{"compound": "AlBN₂", "space_group": "R3m, no. 160", "system": "+0.5% uniaxial strain along [0001]", "method": "PET-OMAD-S (machine-learned potential)", "strain energy [meV/atom]": 0.364, "stress along the uniaxial loading direction (positive for tension) [GPa]": 2.957}
{"compound": "GaLaH", "space_group": "Cmcm, no. 63", "method": "DFT-r2SCAN", "crystallographic density Dx [g/cm³]": 6.02, "energy relative to the most stable decomposition products [meV/atom]": 35, "DOS(EF) [per eV per atom]": 0.44}
{"compound": "NiMo₃B₃", "space_group": "Cmcm, no. 63", "method": "r2SCAN+rVV10", "atomic volume [A^3/atom]": 10.2}
{"compound": "niobium indium carbide", "space_group": "P6₃/mmc, no. 194", "system": "on the lattice of Nb2AlC", "method": "DFT-PBEsol", "avg. NN distance rNN [Å]": 2.327, "avg. NN distance at the In site (12 neighbors) [Å]": 2.996}
{"compound": "Ge₂Si", "space_group": "F222, no. 22", "system": "under -1% of biaxial strain in the (110) plane ({100} on the underlying cubic axes)", "method": "HSE03", "theoretical largest eigenvalue gap in the neighborhood of the Fermi level [eV]": 0.786, "theoretical E_LUMO − E_HOMO [eV]": 0.786}
{"compound": "GeSiN₂O", "space_group": "Cc, no. 9", "system": "+2% uniaxial strain along [010], other dimensions held", "method": "DFT-PBEsol", "static k value": 6.9}
{"compound": "Sn3S4Se2", "space_group": "C2/m", "system": "sheet, 1 layer", "method": "PET-MAD-S 1.6+D3(BJ) (machine-learned potential)", "cleavage energy Ecl [J/m^2]": 0.29}
{"compound": "Ga₂PtLi (111) surface", "space_group": "Fm3̄m, no. 225", "method": "DFT-PBE", "electron work function [eV]": 3.44}
{"compound": "vanadium monoxide", "space_group": "Pbcm, no. 57", "method": "r2SCAN linear response", "magnon velocity from linear response [km s⁻¹]": 112.1}
{"compound": "InAlGa₁₀P₁₀As₂", "space_group": "P1, no. 1", "method": "DFT-r2SCAN", "harmonic mean of the directional hole effective masses [mₑ]": 0.228, "energy relative to the composition-weighted average of Ga₅AlP₅As and Ga₅InP₅As in their Cm forms [meV/atom]": -0.304}
{"compound": "HfZrS3Se", "space_group": "Cm", "system": "sheet, 2 layers", "method": "PBE+D3(BJ)", "cleavage energy Ecl [J/m^2]": 0.42}
{"compound": "cubic boron arsenide", "system": "-0.8% biaxial strain in the (111) plane", "method": "PBE0", "theoretical minimum vertical band gap [eV]": 4.734, "experiment": "unstrained BAs (zinc blende, F-43m): smallest direct gap 4.12 eV (300 K, spectroscopic ellipsometry)"}
{"compound": "Mg5Rh6As6", "space_group": "Im-3m", "method": "PBEsol, Reuss's bound at 300 K", "PBEsol Reuss bulk modulus KR at room temperature [GPa]": 114.7}
{"compound": "Be₃Cr₂B", "space_group": "P6₃/mmc, no. 194", "method": "DFT-r2SCAN", "total magnetic moment per atom [μ_B/atom]": 0.00}
{"compound": "TlAu₂Pd₄Ho", "space_group": "I4/mmm, no. 139", "method": "vdW-DF3-opt2", "crystallographic density Dx [g/cm³]": 14.24, "energy relative to the most stable decomposition products [meV/atom]": 18, "DOS(EF) [per eV per atom]": 0.17}
{"compound": "CdCSe₃", "space_group": "R3̄c, no. 167", "method": "DFT-r2SCAN", "E_f [eV atom⁻¹]": 0.15}
{"compound": "ReP₂", "space_group": "P6₃/mmc, no. 194", "method": "DFT-r2SCAN", "atomic volume [A^3/atom]": 15.7}
{"compound": "AlMnLiO₄", "space_group": "Imma, no. 74", "method": "r2SCAN+U", "theoretical direct band gap [eV]": 2.89}
{"compound": "SnCa₂Sr₃S₆", "space_group": "Cmcm, no. 63", "method": "DFT-r2SCAN", "crystallographic density Dx [g/cm³]": 3.52, "energy relative to the most stable decomposition products [meV/atom]": 47, "crystal binding energy relative to isolated atoms [eV atom⁻¹]": 4.63}
{"compound": "wurtzite AlN", "space_group": "P63mc", "system": "-1% biaxial strain in the (0001) plane", "method": "DFT-PBEsol", "CBM effective mass [mₑ]": 0.30}
{"compound": "vacancy-ordered double perovskite PdCs₂I₆", "method": "r2SCAN+rVV10", "atomic volume [A^3/atom]": 40.0}
{"compound": "bismuth manganite", "space_group": "Pc, no. 7", "method": "r2SCAN+U+rVV10", "crystallographic density Dx [g/cm³]": 8.31, "DOS(EF) [per eV per atom]": 0.12, "experiment": "BiMnO3 (perovskite): density 8.43 g/cm³ (from unit-cell volume)"}
{"compound": "K3Be2F7", "space_group": "C2", "method": "r2SCAN+rVV10", "remark": "without LO-TO splitting", "highest-frequency Γ mode without LO–TO splitting [1/cm]": 905}
{"compound": "3R-molybdenum disulphide", "space_group": "R3m, no. 160", "system": "atomically thin sheet, 5 layers", "method": "PBE+D3(BJ)", "cleavage energy Ecl [J/m^2]": 0.55}
{"compound": "TlRbBr₄", "space_group": "I4₁/a, no. 88", "method": "DFT-r2SCAN", "E_f [eV atom⁻¹]": -1.10}
{"compound": "osmium dioxide", "space_group": "P4₂/mnm, no. 136", "method": "PW91", "electronic DOS in a window of about ±0.2 eV centered on the Fermi energy [states/eV per atom]": 0.509}
{"compound": "LuCuAs2", "space_group": "P4/nmm", "method": "r2SCAN+rVV10", "E_f [eV atom⁻¹]": -0.87}
{"compound": "Ba₄Sb₂O", "space_group": "Cmcm, no. 63", "method": "DFT-r2SCAN", "theoretical band gap [eV]": 0.97}
{"compound": "TiZrSi", "space_group": "Pnma, no. 62", "method": "DFT-r2SCAN", "E_f [eV atom⁻¹]": -0.82}
{"compound": "Pb3ScCl9", "space_group": "R-3", "method": "a learned potential, harmonic, on a structure that the potential relaxed and DFT didn't", "lowest Γ-point optical phonon frequency from a machine-learned potential (negative if imaginary) [1/cm]": -14, "ML-potential frequency of the top Gamma-point phonon excluding the LO shift [1/cm]": 316, "minimum phonon frequency over cell-doubling q-points with a machine-learned interatomic potential (negative values denote imaginary frequencies) [1/cm]": -20, "frequency of the most unstable phonon mode with a machine-learned interatomic potential (negative, or 0 if all modes are stable) [1/cm]": -20, "upper limit of the phonon spectrum predicted by an ML potential [1/cm]": 357}
{"compound": "Ca₂Rb₃H₇", "space_group": "I4/mmm, no. 139", "method": "DFT-PBE", "theoretical direct band gap [eV]": 3.23}
{"compound": "rocksalt strontium telluride", "system": "at 1 GPa", "method": "DFT-PBEsol", "remark": "without LO-TO splitting", "highest-frequency Γ mode without LO–TO splitting [1/cm]": 126}